Computed values

At the r²SCAN level, tetragonal LaRhAl4Si2 (lanthanum rhodium aluminum silicide) (P4/mmm) shows an average volume per atom of 18 Å^3/atom. At the r²SCAN level, tetragonal Fe6Ga2B (iron gallium boride) (P4/mmm) shows an average volume per atom of 12 Å^3/atom. According to PBEsol, orthorhombic Pd4Au intermetallic (Immm) ((010) plane strained biaxially by +1%) has an average volume per atom of 15 Å^3/atom. According to r2SCAN+rVV10, monoclinic Ag2TiNbS4 (silver titanium niobium sulfide) (P2_1/c) has an average volume per atom of 19 Å^3/atom. According to PBEsol, orthorhombic TaCu5 intermetallic (Cmmm) has an average volume per atom of 13 Å^3/atom. According to r2SCAN+U, monoclinic Fr3NpF7 (francium neptunium fluoride) (Cm) has an average volume per atom of 26 Å^3/atom. At the r2SCAN+rVV10 level, rhombohedral BaSrIrSi (barium strontium iridium silicide) (R3m) shows an average volume per atom of 33 Å^3/atom. When SrTa2O6 (Pnma) is measured, the volume is 13.12 Å³/atom (diffraction). According to r²SCAN, trigonal strontium metatantalate (SrTa2O6) (P-31m) has an average volume per atom of 14 Å^3/atom. According to r²SCAN, rhombohedral YScIn2N4 (yttrium scandium indium nitride) (R3m) ((0001) plane strained biaxially by +3%) has an average volume per atom of 13 Å^3/atom. According to r2SCAN+rVV10, NiPtSe4 (P1) has an average volume per atom of 19 Å^3/atom. At the r2SCAN+rVV10 level, orthorhombic Cu3Sb2 (copper antimonide) (Pnma) shows an average volume per atom of 17 Å^3/atom. At the GAM level, orthorhombic Zr4SnGe (zirconium tin germanide) (Imma) shows an average volume per atom of 22 Å^3/atom. In the lab, FeGa (R-3m) shows a volume of 13.33 Å³/atom (diffraction). According to r2SCAN+rVV10, orthorhombic FeGa intermetallic (Cmcm) (remark: not the ground state) has an average volume per atom of 13 Å^3/atom. At the MACE-MPA-0 (machine-learned potential) level, cubic RbK2P (rubidium potassium phosphide) (Fm-3m) shows an average volume per atom of 31 Å^3/atom. According to r²SCAN, tetragonal BaLaSn intermetallic (I4/mmm) has an average volume per atom of 40 Å^3/atom. According to MACE-MPA-0 (machine-learned potential), trigonal Nb2Ni3Si4 (niobium nickel silicide) (P-3m1) has an average volume per atom of 15 Å^3/atom.